DFT results

crystal & space group & case & method & remark & formation energy [eV per atom] & observed \\
\hline
Cr₈O₂₁ & P-1 & - & r²SCAN+U & - & -1.7 & formation enthalpy -4677.7 kJ/mol (298 K) \\
scheelite-type strontium tungstate & - & - & vdW-DF3-opt2 & - & -2.9 & formation enthalpy -1639 kJ/mol (298 K, Barin's thermochemical tables) \\
Mn₂AlGaGe₂ & Imma & moments aligned ferromagnetically & r²SCAN & doubtful: it includes the strain energy of another functional's geometry & -0.1 & - \\
CaB6 & Pm-3m & - & BEEF-vdW & - & -0.4 & formation enthalpy -28.6 kcal/mol (298 K) \\
TaNbNi & Fmmm & - & LDA & doubtful: it includes the strain energy of another functional's geometry & -0.2 & - \\
Cs₃PbU₃Se₈ & R-3m & - & r²SCAN+rVV10 & - & -1.5 & - \\
PrCdAsO & P4/nmm & - & r²SCAN & - & -1.9 & - \\
VMn₃ & Immm & - & r²SCAN & - & -0.1 & - \\
Ba₂MgSi₂O₇ (barium magnesium disilicate) & P-42₁m & - & r²SCAN & - & -3.2 & - \\
Y3Mg4Ag & P4/mmm & - & r²SCAN & - & -0.1 & - \\
SrCeAgSe₂S & Cmcm & - & r²SCAN+rVV10 & - & -1.8 & - \\
KLiBaMgP₂ & Pmma & - & r²SCAN & - & -0.8 & - \\
V1.5In0.5O3 & C2/c & random alloy & r²SCAN+U & - & -2.3 & - \\
ZrZnV & Fd-3m & random substitutional alloy & r²SCAN & - & -0.1 & - \\
Hf₄AuCuC₂ & P-6m2 & - & WC & doubtful: it includes the strain energy of another functional's geometry & -0.6 & - \\
W₈AlB₃ & P422 & - & PET-OMat-S (machine-learned potential) & - & -0.1 & - \\